Computed values

According to SevenNet-0 (machine-learned potential), TlIn$_2$RbSe$_4$ (P$\bar{6}$m2) has a volume of 29.2 Å³/atom.
According to DFT (r2SCAN), In2B2PAs3 (Cm) has a volume of 19.7 Å³/atom.
At the HISS level, C14 Cr$_2$Ti shows a volume of 12.8 Å³/atom. As measured, it has a volume of 14.05 Å³/atom (diffraction).
According to DFT (r2SCAN), PbMn2Cl6 (P-31m) has a volume of 25.6 Å³/atom.
According to r2SCAN+rVV10, CsSe$_4$ (P2$_1$/c) has a volume of 31.3 Å³/atom. When CsSe4 (Pbcm) is measured, the volume is 33.06 Å³/atom (diffraction).
At the DFT (PBEsol) level, YNiB2 (Amm2) shows a volume of 13.3 Å³/atom.
According to TM, Pt$_3$ZrSr$_2$Sb$_4$ (P$\bar{4}$m2) has a volume of 23.8 Å³/atom.
At the hybrid DFT (HSE06) level, Ti$_2$YGe$_4$ (Immm) shows a volume of 18.4 Å³/atom.
At the DFT (r2SCAN) level, Ba2Zn3Si (P-6m2) shows a volume of 27.7 Å³/atom.
At the DFT (r2SCAN) level, Ta$_{10}$MgBa$_4$O$_{30}$ (Imm2) shows a volume of 13.4 Å³/atom.
At the DFT (r2SCAN) level, TiAgAu (P4/nmm) shows a volume of 17.0 Å³/atom.
At the vdW-DF3-opt2 level, CuMgO2 (I4mm, #107) shows a volume of 13.3 Å³/atom.